DFT results

We ran r2SCAN meta-GGA on ZrNiBi (F-43m) and found that its Drude plasma energy is 4.2 eV, its root-mean-square Fermi velocity is 0.45 ×10⁶ m/s, its Allen–Dynes logarithmically averaged phonon energy is 12 meV, its coupling-weighted RMS phonon energy is 14 meV, its λ⟨ω²⟩ is 130 meV² and its λ-weighted median phonon energy is 13 meV.
We ran r2SCAN+rVV10 on zirconium monotelluride (10-10) on La2BiO2(101) and found that its interface separation energy is 0.75 J m-2, its shortest distance across the interface is 3.24 Å and its Φ(film) − Φ(substrate) is 2.80 eV.
When negative charge carriers (e⁻) in titanium(II) sulfide (TiS) (P-6m2) is calculated with HSE06 + spin-orbit coupling, the max. power factor/τ (T = 300 K) is 0.19 ×10¹⁰ W/(m K² s), the max. power factor/τ (T = 600 K) is 0.77 ×10¹⁰ W/(m K² s) and the max. power factor/τ (T = 900 K) is 1.6 ×10¹⁰ W/(m K² s).
We ran r2SCAN meta-GGA on Ni2RhPtSi2 (P4mm) and found that its intraband plasma frequency is 3.80 eV, its rms Fermi velocity ⟨v_F²⟩^(1/2) is 4.45 ×10⁵ m/s, its resistivity–mean free path product (ρλ) is 15.9 ×10⁻¹⁶ Ω m², its minimum plasma frequency is 3.65 eV, its largest principal plasma frequency is 3.87 eV and its electrical resistivity times electron mean free path (ρ·λ) for transport along the best axis is 15.6 ×10⁻¹⁶ Ω m².
We ran r2SCAN+U+rVV10 shifted to the HSE06 gap on NaMo6Cl13 (P-1) and found that its principal refractive index at 589 nm (axis inclined 29° to c) is 2.51, its principal refractive index at 589 nm (10° from b) is 2.52 and its refractive index at 589 nm for light polarized at 48° to a is 2.55.
When Xe (Im-3m) is calculated with LAK, the calculated energy band gap is 6.46 eV. In the lab, Xe (Fm-3m) shows a band gap of 9.33 eV (limit of the j=3/2 exciton series).
When I-42m NiSi3P4(102) on F-43m BeSe(110) is calculated with r2SCAN+rVV10, the interface separation energy is 1.31 J m-2, the shortest distance across the interface is 2.13 Å and the interface dipole Δ is 0.845 eV.
When GeIrTe4 (C2/m) is calculated with r2SCAN+rVV10, the orbital-resolved DOS at EF for Ge 4s (eV⁻¹ per Ge atom) is 0.029, the orbital-resolved DOS at EF for Ge 4p (eV⁻¹ per Ge atom) is 0.12, the orbital-resolved DOS at EF for Ir 5d (eV⁻¹ per Ir atom) is 0.32, the orbital-resolved DOS at EF for Te 5s (eV⁻¹ per Te atom) is 0.015 and the orbital-resolved DOS at EF for Te 5p (eV⁻¹ per Te atom) is 0.52.
We ran HSE06 hybrid DFT on TiSSe (I212121) (-1% [010] uniaxial strain) and found that its calculated lowest direct bandgap is 2.184 eV.
When NbSb3O8 (Pc) is calculated with r2SCAN meta-GGA, the Nb 4d orbital occupancy per atom is 2.5, the Nb 4d-band center vs. VBM (occupied states) is -4.12 eV, the Sb 5s orbital occupancy per atom is 1.3, the Sb 5s-band center vs. VBM (occupied states) is -6.38 eV, the Sb 5p orbital occupancy per atom is 1.3 and the Sb 5p-band center vs. VBM (occupied states) is -4.13 eV.
When Ca4H6BrCl (C2/m) (+1.5% equibiaxial strain in (010)) is calculated with DFT (PBEsol), the calculated energy band gap is 1.36 eV.
When a missing silver atom in Ag2SnTeS2 (Imm2) (at the defect's most favorable μ limit) is calculated with r2SCAN+rVV10 with HSE06 band edges, the formation energy with the Fermi level at midgap is 0.54 eV.
When a Ti2TaZn(110) slab (P4/mmm) (4.5 Å thin film) is calculated with r2SCAN meta-GGA, the density of states within about 0.2 eV of the Fermi energy is 1.218 states/eV per atom.
We ran r2SCAN + spin-orbit coupling on BiInSn2Te5 (Cmc21) and found that its spin-splitting energy ΔE (VB) is 190 meV, its linear-in-k valence-band spin-splitting parameter is 0.86 eV Å, its spin-orbit-induced spin splitting in the conduction band is 110 meV and its spin-splitting parameter α of the conduction band is 1.3 eV Å.
When I41/amd Mg2NF(101) on P21/c LaTaO4(001) is calculated with r2SCAN+rVV10 with HSE06 band edges, the valence band offset ΔEv (positive if lower in the substrate) is 2.55 eV and the conduction band offset ΔEc (positive if lower in the substrate) is 1.22 eV.
We ran r2SCAN+rVV10 on Ba6P2ON (C2/m) and found that its E_f is -1.33 eV per atom.
When S on F's site in SnB2O3F2 (P31m) is calculated with r2SCAN+rVV10 with HSE06 band edges (remark: further charges may be stable), the ZPL (e⁻ capture at q = 0) is 3.62 eV, the dFC (electron capture, initial charge state 0) is 0.91 eV, the ⟨ħω⟩ (e⁻ capture, initial q = 0) is 69 meV, the Huang–Rhys factor (lower bound) for electron capture in the 0 charge state is 13.2, the classical barrier height Eb for radiationless electron capture at defect charge 0 is 2.02 eV and the peak photon energy emitted if electron capture by the 0 charge state is radiative is 2.71 eV.
When Sc3P2Se (I4/mmm) is calculated with r2SCAN meta-GGA, the bulk resistivity times mean free path along the axis where the product is largest is 20.9 ×10⁻¹⁶ Ω m².
When CsIn2AcBr6 (R3) is calculated with r2SCAN+rVV10, the effective mass of electrons is 1.30 m_0.
We ran r2SCAN+rVV10 on SrAl2Te4 (P4/nbm) (at 600 K) and found that its lattice thermal conductivity (κl) along [100] is 0.75 W/(m K), its lattice contribution to the b-axis thermal conductivity is 0.75 W/(m K) and its κL,c is 1.5 W/(m K).
We ran r2SCAN meta-GGA on chalcopyrite BeGeAs2 and found that its mean atoms-in-molecules (AIM) basin volume for Be is 2.6 Å^3, its mean atoms-in-molecules (AIM) basin volume for Ge is 18.7 Å^3 and its mean atoms-in-molecules (AIM) basin volume for As is 28.9 Å^3.
When amorphous Si63N22H15 at 2.048 g/cm³ is calculated with r2SCAN with HSE06's shift (remark: a learned potential made the glass; this method failed a lab check: refractive index), the refractive index at a wavelength of 633 nm is 3.112.
We ran r2SCAN meta-GGA on Er5Tl3 (I4/mcm) and found that its imaginary dielectric function ε2 (interband only) at 0.5 eV is 56, its imaginary dielectric function ε2 (interband only) at 0.75 eV is 46, its imaginary dielectric function ε2 (interband only) at 1 eV is 40, its imaginary dielectric function ε2 (interband only) at 1.25 eV is 33, its imaginary dielectric function ε2 (interband only) at 1.5 eV is 25 and its imaginary dielectric function ε2 (interband only) at 2 eV is 12.
When Hf2N2Se (P63/mmc) is calculated with HSE06 + spin-orbit coupling, the intrinsic carrier concentration at 900 K is 1e+16 per cm³.